Values from experiment

CsI (CsCl type, Pm-3m, 2 atoms per cell) | lab-measured | unit cell volume 95 Å³
BiB2O4F (P32, Z = 3, diffraction) | lab-measured | unit cell volume 253 Å³
Nd2Zr2O7 (cubic pyrochlore, Fd-3m, Z = 8, 300 K, powder XRD) | lab-measured | unit cell volume 1210 Å³
FeSe2 (pyrite, Pa-3, 12 atoms per cell, single crystal, synthesised at 65 kbar, up to 0.05 Se deficiency per formula unit) | lab-measured | unit cell volume 194 Å³